Computed values

| formula | symmetry | theory | result | expt. |
|---|---|---|---|---|
| Pr₃Si₂S₈I | C2/c, No. 15 | r²SCAN | shear modulus 24.0 GPa; Young's modulus 62.5 GPa; Poisson coefficient 0.30; volumetric mass density 4.17 g cm⁻³; modulus of hydrostatic compression 51.1 GPa; universal anisotropy index A^U 0.62 | density = 4.326 g/cm³ (monoclinic, single crystal, calculated from X-ray cell) |
| KGe3As3 | Pnma | r2SCAN+rVV10 | shear modulus 16.6 GPa; Young's modulus 39.2 GPa; Poisson coefficient 0.18; volumetric mass density 4.51 g cm⁻³; modulus of hydrostatic compression 15.3 GPa; universal anisotropy index A^U 3.5 | - |
| InAl₂As₃ (indium aluminum arsenide) | Cc, No. 9 | r²SCAN | shear modulus 39 GPa; Young's modulus 99 GPa | - |
| rutile tin dioxide | - | r²SCAN | shear modulus 99 GPa; Young's modulus 255 GPa | shear modulus = 101.8 GPa (single crystal, average of measured elastic constants), Young's modulus = 263 GPa (298 K) |
| Ba2Lu2O5 | P4/mmm | r²SCAN | shear modulus 31.8 GPa; Young's modulus 86.6 GPa; Poisson coefficient 0.36; volumetric mass density 7.57 g cm⁻³; modulus of hydrostatic compression 102 GPa; universal anisotropy index A^U 7.3 | - |
| Ag₆GeO₄(SeO₄) | I4₁/amd, No. 141 | r²SCAN | shear modulus 22.3 GPa; Young's modulus 61.0 GPa; Poisson coefficient 0.37; volumetric mass density 6.70 g cm⁻³; modulus of hydrostatic compression 76.4 GPa; universal anisotropy index A^U 0.25 | - |
| ZnInGaTe₄ (zinc indium gallium telluride) | I4̄, No. 82 | r²SCAN | shear modulus 19 GPa; Young's modulus 47 GPa | - |
| BaTiS3 | Cc | r²SCAN | shear modulus 19.0 GPa; Young's modulus 49.3 GPa; Poisson coefficient 0.30; volumetric mass density 3.94 g cm⁻³; modulus of hydrostatic compression 37.4 GPa; universal anisotropy index A^U 2.6 | BaTiS3 (P63/mmc): bulk modulus = 55.4 GPa (powder, synchrotron XRD in a diamond anvil cell) |
| La₂CuIn₈ intermetallic | P4/mmm, No. 123 | r²SCAN | shear modulus 26.4 GPa; Young's modulus 68.6 GPa; Poisson coefficient 0.30; volumetric mass density 7.48 g cm⁻³; modulus of hydrostatic compression 57.4 GPa; universal anisotropy index A^U 0.23 | - |
| Ti4GaC2As | P-6m2 | r²SCAN | shear modulus 92.5 GPa; Young's modulus 232 GPa; Poisson coefficient 0.26; volumetric mass density 5.55 g cm⁻³; modulus of hydrostatic compression 159 GPa; universal anisotropy index A^U 0.35 | - |
| DyPdTl intermetallic | P6̄2m, No. 189 | r²SCAN | shear modulus 29 GPa; Young's modulus 79 GPa | - |
| Y₃Ga₄Si₂ (yttrium gallium silicide) | C2/m, No. 12 | r²SCAN | shear modulus 65.3 GPa; Young's modulus 158 GPa; Poisson coefficient 0.21; volumetric mass density 5.56 g cm⁻³; modulus of hydrostatic compression 86.8 GPa; universal anisotropy index A^U 0.19 | - |
| Ba4SnO6 | R-3c | r²SCAN | shear modulus 39 GPa; Young's modulus 101 GPa | - |
| Zr₃AgO (zirconium silver oxide) | Cmcm, No. 63 | r²SCAN | shear modulus 63.6 GPa; Young's modulus 166 GPa; Poisson coefficient 0.31; volumetric mass density 7.50 g cm⁻³; modulus of hydrostatic compression 142 GPa; universal anisotropy index A^U 0.07 | - |
| Ti₃RhIr₂Ga₃ intermetallic | P6̄2m, No. 189 | r²SCAN | shear modulus 87.3 GPa; Young's modulus 228 GPa; Poisson coefficient 0.30; volumetric mass density 10.4 g cm⁻³; modulus of hydrostatic compression 192 GPa; universal anisotropy index A^U 0.15 | - |
| B₈AsP | R3m, No. 160 | r2SCAN+rVV10 | shear modulus 168 GPa; Young's modulus 387 GPa | - |
| Ba₅Ir₂ intermetallic | C2/c, No. 15 | r²SCAN | shear modulus 8.7 GPa; Young's modulus 22.8 GPa; Poisson coefficient 0.32; volumetric mass density 6.67 g cm⁻³; modulus of hydrostatic compression 20.6 GPa; universal anisotropy index A^U 1.2 | - |
| Ca₇MgZn₂ intermetallic | I4/mmm, No. 139 | r²SCAN | shear modulus 11.0 GPa; Young's modulus 28.5 GPa; Poisson coefficient 0.30; volumetric mass density 2.12 g cm⁻³; modulus of hydrostatic compression 23.3 GPa; universal anisotropy index A^U 2.1 | - |
| MoAl₃ intermetallic | C2/m, No. 12 | r²SCAN | shear modulus 107 GPa; Young's modulus 259 GPa; Poisson coefficient 0.21; volumetric mass density 4.91 g cm⁻³; modulus of hydrostatic compression 147 GPa; universal anisotropy index A^U 0.33 | - |
| Ir2VTe6 | C2/m | r²SCAN | shear modulus 43.1 GPa; Young's modulus 108 GPa; Poisson coefficient 0.25; volumetric mass density 8.85 g cm⁻³; modulus of hydrostatic compression 69.6 GPa; universal anisotropy index A^U 0.43 | - |
| AgCuHgSnS₄ | I4̄, No. 82 | r²SCAN | shear modulus 19 GPa; Young's modulus 51 GPa | - |
| V₂O₃F₃ | P1, No. 1 | r2SCAN+U | shear modulus 48.4 GPa; Young's modulus 98.0 GPa; Poisson coefficient 0.01; volumetric mass density 3.48 g cm⁻³; modulus of hydrostatic compression 26.8 GPa; universal anisotropy index A^U 1.8 | - |
| Cr₂ZrGeSe₆ | Fdd2, No. 43 | r²SCAN | shear modulus 33 GPa; Young's modulus 81 GPa | - |
| Sc₂OsCd intermetallic | Pm3̄m, No. 221 | r2SCAN+rVV10 | shear modulus 54 GPa; Young's modulus 141 GPa | - |
| breithauptite (nickel antimonide) | - | r²SCAN | shear modulus 59 GPa; Young's modulus 153 GPa | - |
| SnWO₄ (tin tungstate) | Pnna, No. 52 | r²SCAN | shear modulus 43.7 GPa; Young's modulus 111 GPa; Poisson coefficient 0.27; volumetric mass density 7.36 g cm⁻³; modulus of hydrostatic compression 81.5 GPa; universal anisotropy index A^U 0.63 | bulk modulus = 73.6 GPa (synchrotron powder XRD in a diamond-anvil cell) |
| SmCuSn intermetallic | P6₃mc, No. 186 | r²SCAN | shear modulus 53.0 GPa; Young's modulus 130 GPa; Poisson coefficient 0.23; volumetric mass density 8.21 g cm⁻³; modulus of hydrostatic compression 79.6 GPa; universal anisotropy index A^U 0.31 | - |
| TiO₂ (titanium dioxide) | C2/c, No. 15 | r²SCAN | shear modulus 9 GPa; Young's modulus 25 GPa | TiO2 (P42/mnm): shear modulus = 111.5 GPa (polycrystal, 298 K, density 4250 kg/m3, read from graph), Young's modulus = 284.2 GPa (density 4250 kg/m3, read from graph) |
| GaBi₃ intermetallic | Pm3̄m, No. 221 | r2SCAN+rVV10 | shear modulus 9.4 GPa; Young's modulus 26.6 GPa; Poisson coefficient 0.42; volumetric mass density 10.1 g cm⁻³; modulus of hydrostatic compression 53.3 GPa; universal anisotropy index A^U 5.7 | - |
| Cu13Ge2 | P-1 | r²SCAN | shear modulus 47 GPa; Young's modulus 127 GPa | - |
| BaSiO3 | C2/c | r²SCAN | shear modulus 33.7 GPa; Young's modulus 86.8 GPa; Poisson coefficient 0.29; volumetric mass density 4.14 g cm⁻³; modulus of hydrostatic compression 66.9 GPa; universal anisotropy index A^U 0.32 | BaSiO3 (P212121): density = 4.4 g/cm³ |
| Sr₂NBr (strontium nitride bromide) | R3̄m, No. 166 | r²SCAN | shear modulus 30.7 GPa; Young's modulus 76.6 GPa; Poisson coefficient 0.25; volumetric mass density 4.55 g cm⁻³; modulus of hydrostatic compression 50.1 GPa; universal anisotropy index A^U 0.22 | - |